Calculated properties

With r²SCAN+U, we obtain for RbVF3 (Pm-3m) a formation energy from the elements of -3.1 eV atom⁻¹. Calculations on rock-salt AgCl (+0.8% axial strain in the [001] direction) with B3PW91 yield a computed Eg of 2.2 eV. In experiments on unstrained AgCl (Fm-3m), the band gap is 3.25 eV. Calculations on TiB2 (P6/mmm) (on the lattice of ZrB2) with DFT (PBEsol) yield a density of states within about 0.2 eV of the Fermi energy of 0.155 states/eV per atom and an avg. Fermi velocity vF of 4.400 10⁵ m/s. With DFT (r2SCAN), we obtain for KNa2In2As3 (P-4m2) a ρ of 4.14 g/cm3, a decomposition energy (negative if stable) of 104 meV/atom and a cohesive energy per atom of 2.52 eV atom⁻¹. With DFT (PBEsol), we obtain for Co3NiAl4 (Im-3m) a density of states within about 0.4 eV of the Fermi energy of 0.527 states/eV per atom, a spin polarisation near the Fermi level of 12.79 %, a highest spin magnetic moment among all atomic sites of 0.241 μB and an alloy formation enthalpy from the Pm-3m parent compounds NiAl and CoAl of 14.72 meV/atom. With DFT (PBEsol), we obtain for SnSi3 (Fmm2) ((001) biaxial strain, ε = +0.5%) a polycrystalline shear wave velocity of 3.165 km s⁻¹ and a θD from the mean sound velocity of 360.9 K. Calculations on MoSBr (F-43m) with rev-vdW-DF2 yield a computed direct band gap of 0.84 eV. Calculations on In-doped GeSi (25% Si, [In] = 10^20.37 cm⁻³) grown at 425 °C with HSE (25% exact exchange in Si, 33% in Ge) defect energies with mass action yield a log10 of the free hole concentration p in cm⁻³ of 20.37 and a dopant supersaturation of 0.887 eV. With DFT (r2SCAN), we obtain for CsScO2 (R-3m) a stabilisation energy of the self-trapped hole relative to the delocalised hole of 0.37 eV and a hole polaron level above the VBM of 1.32 eV. With PET-OMAD-S (machine-learned potential), we obtain for ω-Ti (remark: without LO-TO splitting) an ω_max(Γ) of 204 cm⁻¹. With PBEsol+DMFT at 600 K, paramagnetic, we obtain for LiNiFe4O8 (C2/m) (double counting: following, kelvin: 600) a PM-phase electronic gap within DMFT of 0.0 eV, a DMFT long-time local moment along one axis in the paramagnetic state, maximum over sites of 4.6 μB and a largest equal-time local moment ⟨m_z²⟩^(1/2) from dynamical mean-field theory (DMFT) of 4.65 μB. With rev-vdW-DF2, we obtain for InOH (Pmn21) an exfoliation energy (E_exf) of 26.2 meV Å⁻².